DFT results

compound, space group, system, functional, remark, theoretical bandgap [eV], observed
Hf3Ru2Pd, #123, -, HISS+SOC, -, 0.0, -
ordered Ge0.25Si0.75C, #115, +1.5% [001] uniaxial strain, GFN1-xTB (tight binding), -, 2.0, -
Sr3Al3Ge2NbO14, #150, in the Sr3Ga3Ge2NbO14 lattice, HSE, -, 5.5, -
Pd(IO3)2, Pbca, on the r2SCAN+rVV10 structure, an optimally tuned hybrid with spin-orbit coupling, -, 3.4, -
NaBiTi2O6, #146, -, HSE, -, 4.2, "NaBiTi2O6 (alloy, R3c): band gap 3.26 eV (diffuse reflectance)"
Ni(SO4)2, #146, -, HSE, -, 1.6, -
BaYb2Mo4O16, #15, -, HSE, -, 4.2, -
SrMnO(BO3), #62, -, r2SCAN+U, -, 2.1, -
Y2FeRuO7, #74, -, HSE, -, 0.8, -
Li2PbHfF8, #82, -, PBE0, -, 8.1, -
BeZnTe2, Cm, -, r²SCAN, -, 2.4, -
ErSCl, #59, -, GW (G0W0 from r2SCAN), 4f levels left out, 4.8, -
Ca3Ni2Pd6Pt, #166, -, r²SCAN, -, 0.0, -
NiBi3, Pnma, -, HISS, -, 0.0, "band gap 0 eV (a metal, no gap)"
AgMo3O6(PO4)2, #11, -, r2SCAN+U, -, 1.8, -
Sc3LuO6, #156, -, HSE, -, 5.2, -
InGeTe, #166, -, HSE, -, 0.0, -
BAl4As4Sb, #119, [100]–[001] shear strain: +1.5%, HSE, -, 1.0, -
alpha-Pt2Si, -, -, r²SCAN, -, 0.0, -
Rb5AgO2S, #123, -, HSE, -, 2.5, -
Ba2SrCdTe4, #10, -, r²SCAN, -, 1.3, -
ordered Sr2.5Ca1.5Co3FeO12, #1, -, HSE, -, 0.0, -
C8H6Se2, #14, -, GGA-PBEsol, -, 2.3, -
Ti5TaRu6, #65, under biaxial strain of -1% in the (100) plane, GGA-PBEsol, -, 0.0, -
AgHSe, #39, -, HISS, -, 2.0, -
NbTcO6, #113, -, HSE, -, 2.6, -
CaAuBi, #160, -, r2SCAN+rVV10, -, 0.0, -
ScSbSe3, #62, -, r2SCAN+rVV10, -, 1.4, -
Zr3MoRh2, #123, -, r²SCAN, -, 0.0, -
NaGaSe2, I-42d, -, B3LYP, doubtful: it relaxed to a cell whose proportions differ from the given one's by over 8%, 3.0, -
YPd2Zn9, #141, -, r²SCAN, -, 0.0, -
LiScCl4, P2/m, -, r²SCAN, -, 3.5, -